First-principles data

trigonal Ba3InO9Sb2 (P-3m1); r²SCAN; average volume per atom: 15 Å^3/atom
cubic AgBiIn (F-43m); r²SCAN+rVV10; centre of gravity of the occupied Bi 6s states with respect to the Fermi energy: -10.98 eV; Bi 6p orbital occupancy per atom: 3.3; centre of gravity of the occupied Bi 6p states with respect to the Fermi energy: -3.04 eV
Zn3Fe2(SeO3)6 (P21/c); r²SCAN+U; stiffness coefficient c44: 32.5 GPa; stiffness coefficient c55: 25.4 GPa; stiffness coefficient c66: 29.1 GPa; stiffness coefficient c15: -4.7 GPa; stiffness coefficient c25: 8.3 GPa; stiffness coefficient c35: -6.7 GPa
Ta2CoAg (Pmm2); EAM (force field) (remark: doubtful: it relaxed to a cell whose proportions differ from the given one's by over 8%); average volume per atom: 16 Å^3/atom
orthorhombic CuS4SbSn (Imma), 300 K; r²SCAN (remark: metallic, and in good metals electrons carry most of the heat; the lattice part leaves out scattering by electrons, so may be too high); a-axis κph within one 100 nm crystallite: 1.5 W/m·K; intragranular κ_lat along the b axis (grain size 100 nm): 1.4 W/m·K; intragrain lattice thermal conductivity along c for a grain size of 100 nm: 1.3 W/m·K
rhombohedral Ga2Ni3S2 (R-3m); r²SCAN; absorptive part ε2 of the interband dielectric function averaged from 800 to 2500 nm: 24
C12H24Br2FeN24O6 (P-1); r²SCAN+rVV10; formation energy from the elements: -0.1 eV/atom
tetragonal As5Ga4In (I-4); r²SCAN; softest optical mode frequency at q = 0 (negative if unstable): 81.35 cm⁻¹; κl,avg (300 K): 21.88 W/m·K; basal-plane (⊥ c) lattice thermal conductivity at T = 300 K: 21.79 W/m·K; c-axis lattice thermal conductivity at 300 K: 22.06 W/m·K; lattice thermal conductivity (κxx + κyy + κzz)/3 at 300 K with one isotope per element: 22.08 W/m·K
MnC2O4·3H2O (Pcca); r²SCAN+U+rVV10; maximum local spin magnetic moment μ_spin within a sphere: 4.26 Bohr magnetons; energy of the lowest competing magnetic order relative to the lowest altermagnetic order: -5.0 meV per magnetic atom
hexagonal Hf2SeTe (20-21) (P-6m2); r²SCAN; surface energy per unit area: 1.1 J m⁻²
orthorhombic C2Nb4Rh (Cmcm); r²SCAN; imaginary part of the dielectric constant due to interband transitions at 3 eV: 17; imaginary part of the dielectric constant due to interband transitions at 5 eV: 12
Ta2RuPdSn2 (I-42d); r²SCAN; ΔE(VB1–VB2): 0.00 eV
La8Bi3Sb3 (C2); r²SCAN+rVV10; Js: 0.087 T; P(EF): -18 %
orthorhombic I4KNa3 (Cmmm); SevenNet-0 (machine-learned potential); softest optical mode frequency at q = 0 (negative if unstable): 32.34 cm⁻¹
monoclinic S2Se2SnV (C2/m); rev-vdW-DF2; formation energy from the elements: -0.6 eV/atom
monoclinic C4H4Li2O6 (Cc), 300 K; r²SCAN+rVV10; intragrain lattice thermal conductivity along c for a grain size of 100 nm: 1.1 W/m·K
LaAgSb2 (P4/nmm), (112) surface; r²SCAN; electron work function: 4.1 eV
orthorhombic AcF11Np2 (Ibam); r²SCAN+U; magnitude of ms(Np) with SOC: 2.46 Bohr magnetons
monoclinic Ca3P4Si2 (P2_1/c); HSE06 with spin–orbit coupling; intrinsic electrical conductivity in the most conductive direction divided by the relaxation time at 900 K: 0.00083 ×10¹⁸ per Ω m s; undoped electrical conductivity over relaxation time along the second principal axis at 900 K: 0.00058 ×10¹⁸ per Ω m s; relaxation-time-normalized conductivity at 900 K (undoped, third-highest principal value): 0.00045 ×10¹⁸ per Ω m s
Sr3Si2As4 (C2/c), self-trapped electron; r²SCAN+rVV10 (remark: no self-trapped carrier was found); E_trap: 0.00 eV
KCrS2O8 (P-3); OFR2 (remark: doubtful); hole effective mass (harmonic mean over directions): 8.317 mₑ
CaFe2O4-type NaO4Rh2; r²SCAN; formation energy from the elements: -1.2 eV/atom
KHg2AuCl8 (P-1); r²SCAN+rVV10; mean net atomic charge of K from Bader analysis: 0.88 e; mean net atomic charge of Hg from Bader analysis: 0.89 e; mean net atomic charge of Au from Bader analysis: 0.86 e; mean net atomic charge of Cl from Bader analysis: -0.44 e
trigonal As2Ga3InSb2 (P3m1); LDA; electronic DOS in a window of about ±0.2 eV centered on the Fermi energy: 0.037 states/eV per atom
a-SbS; r²SCAN+rVV10 (remark: a learned potential made the glass); electronic contribution to the dielectric constant: 10.5; ε_static: 25.2
monoclinic NiTe4Ti2 (C2/m); r²SCAN; electric field gradient Vzz at Ni: -2.87 ×10²¹ V/m²; asymmetry parameter η of the Ni EFG tensor: 0.34; size of the Ni NMR quadrupolar coupling CQ: 11.2 MHz; highest nuclear quadrupole resonance frequency of nickel: 5.73 MHz; electric field gradient Vzz at Ti: -1.58 ×10²¹ V/m²; asymmetry parameter η of the Ti EFG tensor: 0.57
tetragonal BaMg2Sn2 (P4/nmm); r²SCAN; CIELAB lightness L*: 75; CIE 1976 a* coordinate: -3; b* value: -7; chroma C*: 8
Fd-3m TiW(111) [bcc (111)]/Pnnm InS(010) Schottky contact; r²SCAN+rVV10 with HSE06 band edges (remark: this method failed a lab check: a barrier's change between two metals on one substrate); ΦBn: 0.543 eV; ΦBp: 1.35 eV
Ti4TaB6 (Cmmm); r²SCAN; stiffness coefficient c44: 216 GPa; stiffness coefficient c55: 262 GPa; stiffness coefficient c66: 220 GPa
orthorhombic AuPSe (Pca2_1); r²SCAN+rVV10; formation energy from the elements: 0.0 eV/atom
tetragonal Fe13PbPr6 (I4/mcm); r²SCAN; average volume per atom: 20 Å^3/atom [measured: volume 19.35 Å³/atom (diffraction)]
ThSiO4 (I41/amd), at 600 K; r²SCAN; lattice component of thermal conductivity (κl): 7.3 W/m·K; isotope-pure lattice thermal conductivity (LTC): 7.4 W/m·K; phonon thermal conductivity for a grain size of 100 nm: 5.1 W/m·K; lattice heat diffusivity: 2.7 mm²/s; isochoric heat capacity Cv: 2.74 MJ/(m³ K); heat-capacity-weighted anharmonic linewidth (% of frequency): 2.0